- ScAl₂N₃ (space group P3m1): PET-OMAD-S+D3(BJ) (machine-learned potential) enthalpy of formation -1.5 eV atom⁻¹
- TiIr3 (space group I4/mmm): r2SCAN meta-GGA lowest optical phonon frequency at Γ (imaginary shown as negative) 104.4 1/cm, ρab (phonon-limited, 300 K) 23.25 micro-ohm cm, c-axis ρe-ph at 300 K 21.97 micro-ohm cm, λep 0.511, mean free path of electrons at 300 K 4.561 nm
- Pd₅As (space group C2/m): r2SCAN meta-GGA enthalpy of formation -0.3 eV atom⁻¹
- demicheleite-(I) (BiSI) (space group Pnma): r2SCAN+rVV10 with independent particles and r2SCAN+rVV10's gap high-frequency dielectric constant ε∞ in the independent-particle approximation 9.75, spread of the absorption onset energy E_onset between polarisations 0.22 eV
- GaAlP₂ (space group P3m1): DFT-LDA mean atomic volume 20 Å3/atom
- beta-manganese dioxide (space group P4₂/mnm): r2SCAN meta-GGA density 5.25 g/cm³, crystal binding energy relative to isolated atoms 4.98 eV atom⁻¹ [experiment: density = 5.026 g/cm³ (pyrolusite, given as specific gravity), cohesive energy = 4.4716 eV per atom (tetragonal, 0 K)]
- MgRhH₂ (space group P4/mmm), wavelength: 633, thickness: 10: r2SCAN+rVV10 chroma C* 13, α_sol (flat surface) 39 %, visible light transmission (VLT) at 10 nm film thickness 48 %, photon-energy span of the hyperbolic band 0.00 eV, reflectance contrast between polarisations at 633 nm 23 points
- Al3O3N (space group R-3m): HSE06 hybrid DFT mean atomic volume 9 Å3/atom
- thallium(I) orthoborate (Tl₃BO₃) (space group P6₃/m): r2SCAN meta-GGA mean atomic volume 20 Å3/atom [experiment: volume = 20.09 Å³/atom (diffraction)]
- LaCo₄B (space group P6/mmm), no spin: r2SCAN meta-GGA enthalpy of formation 0.0 eV atom⁻¹
- PdGeS₃ (space group C2/m): an optimally tuned hybrid (PBE-based) tuned short-range Hartree–Fock exchange fraction 29.0 %, spatial spread of the Wannier orbital on which the hybrid functional is tuned 1.98 Å²
- B₂NP (space group P4̄m2), +1% uniaxial strain along [001]: HSE06@PBE computed band gap Eg 1.4 eV
- Pt₅SnP (space group P4/mmm): DFT (PBEsol) clean-limit coherence length 1518 nm, λ × mean-squared phonon energy 81 meV², clean-limit London penetration depth 59 nm, logarithmic average phonon frequency ω_log 7.9 meV
- Na₃Sr(SO₄)₂F (space group Fmm2): DFT (PBEsol) computed Eg (direct) 5.10 eV
- LiAlSiS₄ (space group I4̄): r2SCAN meta-GGA density 2.12 g/cm³, ΔE vs. competing phases 5 meV atom⁻¹, crystal binding energy relative to isolated atoms 4.26 eV atom⁻¹
- Li₇Mn₂Sn₄O₁₄ (space group C2): r2SCAN+U site magnetic moment (max.) 4.14 Bohr magnetons, μ_0M_s 0.00 T, lowest energy among non-FM spin configurations, referenced to FM -4 meV per magnetic atom